[HSE06] BaGe₂P₂ [P4₂mc, tetragonal]: computed minimum direct band gap = 1.35 eV, computed Eg^SOC = 1.25 eV
[PBE0] OsTe2 [Pa-3]: computed minimum direct band gap = 1.31 eV
[GW (G₀W₀@r2SCAN)] BaF₄Pd [I4/mcm, tetragonal]: computed minimum direct band gap = 5.36 eV, quasi-particle pole strength at the valence band top = 0.78, QP weight at the CBM = 0.78, computed Eg^SOC = 5.31 eV, computed minimum vertical band gap in the presence of SOC = 5.31 eV
[HSE06] Cl₈FrGa₃ [C2/m, monoclinic]: computed minimum direct band gap = 5.17 eV, computed Eg^SOC = 5.06 eV, computed minimum vertical band gap in the presence of SOC = 5.17 eV
[HSE06] Ag₃PS₄ [Pmn2₁, orthorhombic]: computed minimum direct band gap = 2.34 eV, computed Eg^SOC = 2.31 eV; vs experimental value: band gap 2.43 eV (powder, diffuse reflectance), optical gap 2.43 eV (at room temperature, by diffuse reflectance)
[HSE06] CuF₆Se [P-1, triclinic]: computed minimum direct band gap = 3.23 eV
[r²SCAN] Ba₂Hf₇O₁₆ [R-3, rhombohedral]: computed minimum direct band gap = 4.82 eV, computed Eg^SOC = 4.61 eV
[HSE06] KU(PO4)2 [R-3]: computed minimum direct band gap = 4.03 eV
[r2SCAN+U+rVV10] Bi₂CoO₆Sn [P2₁/c, monoclinic]: computed minimum direct band gap = 2.51 eV
[HSEsol] ZnSi2PN5 [Cmc21]: computed minimum direct band gap = 4.16 eV, ρ_calc = 3.99 g/cm^3, decomposition energy (negative if stable) = 115 meV atom⁻¹
[HSE06] RuAsSe [P21/c]: computed minimum direct band gap = 1.59 eV, computed Eg^SOC = 1.23 eV
[HSE06] KO₁₂Ti₂V₃ [R-3c, rhombohedral]: computed minimum direct band gap = 3.74 eV, computed Eg^SOC = 3.55 eV
[HSE06] C₅H₁₃KN₂O₉P₂ [P-1, triclinic]: computed minimum direct band gap = 5.47 eV, computed Eg^SOC = 5.47 eV
[r²SCAN] MoN₃Na₃ [Cc, monoclinic]: computed minimum direct band gap = 2.40 eV
[HSE06] B₃Ba₃GaO₉ [R-3, rhombohedral]: computed minimum direct band gap = 6.04 eV, computed Eg^SOC = 5.87 eV
[HSE06] Ga2GeS [I-42d]: computed minimum direct band gap = 1.47 eV, ρ_calc = 4.54 g/cm^3, decomposition energy (negative if stable) = 20 meV atom⁻¹
[HSE06] O₁₃Si₄Ta₂ [P321, trigonal]: computed minimum direct band gap = 6.28 eV, computed Eg^SOC = 6.14 eV
[HSE06] Ba3SrCl4F4 [P4mm]: computed minimum direct band gap = 6.75 eV, computed Eg^SOC = 6.70 eV
[r²SCAN] BiCK₂O₇P [P2₁/m, monoclinic]: computed minimum direct band gap = 4.51 eV, computed Eg^SOC = 3.64 eV
[HSE06] Cl₆FeK₂Mg [C2/m, monoclinic]: computed minimum direct band gap = 4.01 eV
[HSE06] KNiAl₂(PO₄)₃·2H₂O [C2/c, monoclinic]: computed minimum direct band gap = 6.07 eV
[HSE06] BaO₆PoSn [P312, trigonal]: computed minimum direct band gap = 3.16 eV, computed Eg^SOC = 3.14 eV, computed minimum vertical band gap in the presence of SOC = 3.18 eV
[HSE06] B1 BaSe: computed minimum direct band gap = 3.07 eV; vs experimental value: smallest direct gap 3.66 eV (NaCl type, single crystal, 2 K, direct gap at X point)
[HSE06] KO₆TaTe [P-31c, trigonal]: computed minimum direct band gap = 4.23 eV, computed Eg^SOC = 4.13 eV, computed minimum vertical band gap in the presence of SOC = 4.22 eV
[HSE06] As₃GdZn₃ [P6₃/mmc, hexagonal]: computed minimum direct band gap = 0.64 eV
[HSE06] AsCeClO₄ [C2/m, monoclinic]: computed minimum direct band gap = 2.44 eV, computed Eg^SOC = 2.34 eV, computed minimum vertical band gap in the presence of SOC = 2.34 eV
[HSE06] AsPSiZn [I2₁2₁2₁, orthorhombic]: computed minimum direct band gap = 1.89 eV, ρ_calc = 4.07 g/cm^3, decomposition energy (negative if stable) = 8 meV atom⁻¹
[r²SCAN] Li3Mg2PuO6 [C2/m]: computed minimum direct band gap = 1.31 eV, computed Eg^SOC = 1.31 eV
[HSE06] InS₆Sc₃ [R3, rhombohedral]: computed minimum direct band gap = 2.83 eV, computed Eg^SOC = 2.38 eV
[HSE06] wurtzite-derived Mg₂N₃Sb: computed minimum direct band gap = 2.70 eV, computed Eg^SOC = 2.70 eV
[HSE06] CsLaTe₃Zn [Cmcm, orthorhombic]: computed minimum direct band gap = 2.32 eV; vs experimental value: band gap 2.12 eV (orthorhombic, approximate)
[HSE06+D3] β-GaSe [P63/mmc]: computed minimum direct band gap = 1.82 eV, computed Eg^SOC = 1.73 eV, ρ_calc = 5.21 g/cm^3, decomposition energy (negative if stable) = -84 meV atom⁻¹; vs experimental value: smallest direct gap 1.97 eV (powder, diffuse reflectance), band gap 2.0 eV, density 5.03 g/cm³ (hexagonal)